monoclinic ordered Ga<sub>0.75</sub>Al<sub>0.25</sub>N (No. 6); G0W0 from r2SCAN; calculated G0W0 band gap: 4.12 eV; vs measured: Ga0.75Al0.25N (alloy, P63mc): band gap 3.95 eV (film, 106 nm, 300 K, spectroscopic ellipsometry)
rhombohedral Sc<sub>2</sub>GeTe<sub>4</sub> (No. 166); G0W0 from r2SCAN; calculated G0W0 band gap: 1.23 eV
orthorhombic ordered GeTe<sub>0.25</sub>Se<sub>0.75</sub> (No. 31); G0W0 from r2SCAN; calculated G0W0 band gap: 0.82 eV
Li2CaO2 (P-3m1); G0W0 from r2SCAN; calculated G0W0 band gap: 7.71 eV
orthorhombic BiTa<sub>2</sub>O<sub>6</sub>F (No. 74); G0W0 from r2SCAN; calculated G0W0 band gap: 4.06 eV